According to r2SCAN, Tl6Si2O7 (P-3) has a Fröhlich coupling constant α for electrons of 2.16, a polaron binding energy E_pol (electron) of 68 meV, a m*_pol (electron) of 0.67 m_e and a mean LO phonon frequency ωLO of 31 meV.
At the r2SCAN+U and HSE06 level, CsVMo2O8 (P-3m1) shows a frequency of the most intense IR-active phonon of 802 cm^-1, an integrated molar absorption coefficient of the strongest IR band of 7272 km/mol, a sum of infrared (IR) band intensities of 11202 km/mol and a highest LO frequency of the IR-active modes of 966 cm^-1.
According to HSE06, ScN (P-6m2) has a lowest ω_opt(Γ) (< 0 if imaginary) of 82.49 cm^-1.
According to OFR2, AgAlSe2 (P3m1) has a volume per atom of 21.0 Å^3/atom. Experiment gives AgAlSe2 (I-42d) a volume of 23.83 Å³/atom (diffraction).
At the r2SCAN level, MnCo2GaC (P4/mmm) shows a CIELAB lightness L* of 74, a CIELAB red-green coordinate a* of -2, a b* coordinate in CIELAB colour space of 5 and a C* value in CIELAB color space of 6.
According to r2SCAN+rVV10, Y4Te2SeS4 (C2/m) has an elastic stiffness C11 of 104 GPa, an elastic stiffness C12 of 39.8 GPa, an elastic stiffness C13 of 38.0 GPa, an elastic stiffness C22 of 98.6 GPa, an elastic stiffness C23 of 38.8 GPa and an elastic stiffness C33 of 101 GPa.
At the BLYP level, zinc-blende InSb (F-43m) shows a ΔHf of -0.21 eV per atom. Experiment gives it a formation enthalpy of -30.5 kJ/mol, or -0.158 eV/atom (zincblende, 300 K).
At the MS2 level, K2NbRuO6 (Fm-3m) (remark: doubtful: it includes the strain energy of another functional's geometry) shows a ΔHf of -1.92 eV per atom.